{"formula": "tetragonal palladium nickel phosphide PdNiP(100)", "sg": "P4/nmm", "case": "thickness t = 10.7 Å", "xc": "PBEsol+DMFT", "electronic specific heat coefficient [mJ/(mol K²)]": 2.415}
{"formula": "triclinic lanthanum copper tungsten oxide LaCuW₂O₈", "sg": "P1̄", "xc": "r2SCAN, quasi-harmonic to first order, at constant pressure, with the electrons' part, if any", "CP (r²SCAN, T = 300 K) [J/(mol K)]": 229}
{"formula": "tetragonal Y₂Cu₄Ga₃Sn intermetallic", "sg": "P4̄m2", "xc": "r²SCAN", "ΔE_hull [meV per atom]": 44, "cohesive energy [eV per atom]": 4.01, "density of states at the Fermi level [per eV per atom]": 0.41, "bare electronic specific heat coefficient γ [mJ/(mol K²)]": 9.7, "density [g/cc]": 7.17, "formation energy per atom including spin-orbit coupling [eV per atom]": -0.449}
{"formula": "cubic VFeBeGa intermetallic", "sg": "F4̄3m", "xc": "r²SCAN", "ΔE_hull [meV per atom]": 129, "cohesive energy [eV per atom]": 4.11, "density of states at the Fermi level [per eV per atom]": 0.10, "bare electronic specific heat coefficient γ [mJ/(mol K²)]": 0.92, "density [g/cc]": 6.84}
{"formula": "trigonal Ge1 I2 La2", "sg": "P3̄m1", "xc": "r2SCAN+rVV10", "vibrational entropy at 50 K [J/(mol K)]": 41.0, "vibrational entropy at 100 K [J/(mol K)]": 102.5, "vibrational entropy at 200 K [J/(mol K)]": 180.5, "vibrational entropy at 298 K [J/(mol K)]": 229.0, "vibrational entropy at 600 K [J/(mol K)]": 315.0, "vibrational entropy at 1000 K [J/(mol K)]": 378.5}
{"formula": "tetragonal silver magnesium aluminum telluride AgMg₂AlTe₄", "sg": "I4̄2m", "xc": "r2SCAN+rVV10", "vibrational entropy at 50 K [J/(mol K)]": 62.4, "vibrational entropy at 100 K [J/(mol K)]": 137.6, "vibrational entropy at 200 K [J/(mol K)]": 245.6, "vibrational entropy at 298 K [J/(mol K)]": 318.4, "vibrational entropy at 600 K [J/(mol K)]": 453.6, "vibrational entropy at 1000 K [J/(mol K)]": 554.4}
{"formula": "cubic TaCo₄Cu intermetallic", "sg": "F4̄3m", "xc": "PBEsol+DMFT", "electronic specific heat coefficient [mJ/(mol K²)]": 38.022}
{"formula": "trigonal lanthanum yttrium phosphide La₂YP₃", "sg": "P3̄m1", "xc": "r2SCAN+rVV10", "ΔE_hull [meV per atom]": 15, "cohesive energy [eV per atom]": 5.73, "density of states at the Fermi level [per eV per atom]": 0.04, "bare electronic specific heat coefficient γ [mJ/(mol K²)]": 0.60, "density [g/cc]": 4.90}
{"formula": "tetragonal magnesium copper silver antimonide Mg₂CuAgSb₂", "sg": "P4̄m2", "xc": "r²SCAN", "direction-averaged CLTE at 300 K [×10⁻⁶ K⁻¹]": 16.43, "mode-averaged Grüneisen parameter at T = 300 K": 1.866, "CP(T = 300 K) [J/(mol K)]": 147.54, "absolute entropy at 298.15 K [J/(mol K)]": 220.56}
{"formula": "A15 V₃Pt", "sg": "Pm3̄n", "xc": "r²SCAN", "Cv(50 K) [J/(mol K)]": 18.8, "Cv(100 K) [J/(mol K)]": 54.4, "Cv(200 K) [J/(mol K)]": 84.0, "Cv(298 K) [J/(mol K)]": 92.0, "Cv(600 K) [J/(mol K)]": 97.6, "Cv(1000 K) [J/(mol K)]": 99.2}
{"formula": "monoclinic scandium zinc germanide ScZn₁₁Ge", "sg": "C2/m", "xc": "r²SCAN", "ΔE_hull [meV per atom]": 85, "cohesive energy [eV per atom]": 1.93, "density of states at the Fermi level [per eV per atom]": 0.25, "bare electronic specific heat coefficient γ [mJ/(mol K²)]": 7.8, "density [g/cc]": 7.05}
{"formula": "tetragonal Nb₈Ag intermetallic", "sg": "I4/mmm", "xc": "PBEsol+DMFT", "electronic specific heat coefficient [mJ/(mol K²)]": 23.013}
{"formula": "tetragonal iron osmium oxide FeOsO₄", "sg": "I4₁md", "xc": "r2SCAN+U", "Cv(50 K) [J/(mol K)]": 12.0, "Cv(100 K) [J/(mol K)]": 39.6, "Cv(200 K) [J/(mol K)]": 85.8, "Cv(298 K) [J/(mol K)]": 111.0, "Cv(600 K) [J/(mol K)]": 137.4, "Cv(1000 K) [J/(mol K)]": 145.2}
{"formula": "a-(SiO₂)₀.₉₃(P₂O₅)₀.₀₇", "xc": "r2SCAN+rVV10", "remark": "a learned potential made the glass; the cells have voids", "vibrational entropy at 300 K [k_B per atom]": 1.70, "zero-point energy [meV per atom]": 105}
{"formula": "tetragonal tin silicide SnSi₂", "sg": "I4̄m2", "xc": "PBEsol", "minimum optical phonon frequency ω_min at the Γ point (imaginary modes negative) [cm-1]": 63.58, "direction-averaged CLTE at 300 K [×10⁻⁶ K⁻¹]": 3.654, "mode-averaged Grüneisen parameter at T = 300 K": 0.522, "CP(T = 300 K) [J/(mol K)]": 65.31, "absolute entropy at 298.15 K [J/(mol K)]": 82.71}
{"formula": "monoclinic copper gold oxide CuAuO₂", "sg": "C2/m", "xc": "r²SCAN", "ΔE_hull [meV per atom]": 24, "cohesive energy [eV per atom]": 3.71, "density of states at the Fermi level [per eV per atom]": 0.47, "bare electronic specific heat coefficient γ [mJ/(mol K²)]": 4.40, "density [g/cc]": 9.57, "formation energy per atom including spin-orbit coupling [eV per atom]": -0.471}
{"formula": "monoclinic Ag2 S2 Se2 Si1 Zn1", "sg": "C2", "xc": "r2SCAN, harmonic", "r2SCAN ZPE [meV per atom]": 34.2, "r²SCAN-calculated S_vib at 298 K [J/(mol K)]": 292.8}
{"formula": "triclinic Ba₈Au₂Zn intermetallic", "sg": "P1", "xc": "r²SCAN", "ΔE_hull [meV per atom]": 60, "cohesive energy [eV per atom]": 2.54, "density of states at the Fermi level [per eV per atom]": 0.92, "bare electronic specific heat coefficient γ [mJ/(mol K²)]": 23.9, "density [g/cc]": 4.86, "formation energy per atom including spin-orbit coupling [eV per atom]": -0.299}
{"formula": "rhombohedral Bi2 S2 Se1", "sg": "R3̄m", "xc": "r2SCAN+rVV10", "vibrational entropy at 50 K [J/(mol K)]": 36.5, "vibrational entropy at 100 K [J/(mol K)]": 87.5, "vibrational entropy at 200 K [J/(mol K)]": 159.5, "vibrational entropy at 298 K [J/(mol K)]": 206.5, "vibrational entropy at 600 K [J/(mol K)]": 291.5, "vibrational entropy at 1000 K [J/(mol K)]": 355.0}
{"formula": "NaCl-type scandium monosulfide (ScS)", "xc": "r²SCAN", "ΔE_hull [meV per atom]": 16, "cohesive energy [eV per atom]": 5.60, "density of states at the Fermi level [per eV per atom]": 0.51, "bare electronic specific heat coefficient γ [mJ/(mol K²)]": 2.42, "density [g/cc]": 3.62, "expt.": "Sommerfeld coefficient = 5.16 mJ/(mol K²) (below 9 K, from the specific heat, on a polycrystal), density = 3.66 g/cm³ (x-ray)"}
{"formula": "Ba3Sb2O6", "sg": "P-1", "xc": "self-consistent phonons (a learned potential corrected by r2SCAN, on DFT's structure as the potential relaxed it when warm)", "lattice vibrational entropy at T = 300 K (SCPH, ML force field corrected to r2SCAN) [J/(mol K)]": 342, "SCPH phonon free energy at 300 K using a machine-learned potential corrected to r2SCAN [meV per atom]": -6.6, "degree of anharmonicity at 300 K (SCPH, machine-learned potential corrected to r2SCAN)": 0.28}
{"formula": "Ta4WRu", "sg": "P4/mmm", "xc": "r²SCAN", "ΔE_hull [meV per atom]": 0.0, "cohesive energy [eV per atom]": 7.94, "density of states at the Fermi level [per eV per atom]": 0.51, "bare electronic specific heat coefficient γ [mJ/(mol K²)]": 7.20, "density [g/cc]": 16.61, "formation energy per atom including spin-orbit coupling [eV per atom]": -0.264}
{"formula": "tetragonal copper mercury gallium selenide CuHg₂GaSe₄", "sg": "I4̄", "xc": "r2SCAN+rVV10, harmonic, at constant volume", "Cv (r2SCAN, harmonic, T = 298 K) [J/(mol K)]": 191.2}
{"formula": "A15 Nb₃Bi", "xc": "r²SCAN", "direction-averaged CLTE at 300 K [×10⁻⁶ K⁻¹]": 7.633, "mode-averaged Grüneisen parameter at T = 300 K": 1.856, "CP(T = 300 K) [J/(mol K)]": 97.36, "absolute entropy at 298.15 K [J/(mol K)]": 136.52}
{"formula": "monoclinic Ba₅SrPd₄ intermetallic", "sg": "C2/m", "xc": "r²SCAN", "ΔE_hull [meV per atom]": 53, "cohesive energy [eV per atom]": 3.30, "density of states at the Fermi level [per eV per atom]": 0.46, "bare electronic specific heat coefficient γ [mJ/(mol K²)]": 10.9, "density [g/cc]": 5.03}
{"formula": "V2Ni9Ag", "sg": "P4/mmm", "xc": "r²SCAN", "ΔE_hull [meV per atom]": 77, "cohesive energy [eV per atom]": 4.58, "density of states at the Fermi level [per eV per atom]": 0.37, "bare electronic specific heat coefficient γ [mJ/(mol K²)]": 10.3, "density [g/cc]": 9.08}
{"formula": "Mg2SiGeO6", "sg": "R3", "xc": "PBEsol", "mean electronic dielectric constant ε∞": 3.398, "direction-averaged CLTE at 300 K [×10⁻⁶ K⁻¹]": 7.033, "linear thermal expansion coefficient perpendicular to the c axis at 300 K [×10⁻⁶ K⁻¹]": 6.150, "linear expansion coefficient α∥c at 300 K [×10⁻⁶ K⁻¹]": 8.799, "mode-averaged Grüneisen parameter at T = 300 K": 1.299, "CP(T = 300 K) [J/(mol K)]": 171.0}
{"formula": "rhombohedral AgNi₈In₃ intermetallic", "sg": "R3m", "xc": "PBEsol+DMFT", "electronic specific heat coefficient [mJ/(mol K²)]": 56.12}
{"formula": "tetragonal manganese cobalt germanide MnCo₄Ge₆", "sg": "I4̄2m", "xc": "r²SCAN", "ΔE_hull [meV per atom]": 66, "cohesive energy [eV per atom]": 4.20, "density of states at the Fermi level [per eV per atom]": 0.28, "bare electronic specific heat coefficient γ [mJ/(mol K²)]": 7.3, "density [g/cc]": 7.61}
{"formula": "tetragonal IrRhCo₂Al₄ intermetallic", "sg": "P4/mmm", "xc": "PBEsol+DMFT", "electronic specific heat coefficient [mJ/(mol K²)]": 11.832}
{"formula": "Mn5Pd6Ag", "sg": "Immm", "xc": "r²SCAN", "ΔE_hull [meV per atom]": 2, "cohesive energy [eV per atom]": 4.12, "density of states at the Fermi level [per eV per atom]": 0.18, "bare electronic specific heat coefficient γ [mJ/(mol K²)]": 5.0, "density [g/cc]": 9.44}
{"formula": "trigonal W₂Ru₇Co intermetallic", "sg": "P3m1", "xc": "PBEsol+DMFT", "electronic specific heat coefficient [mJ/(mol K²)]": 27.95}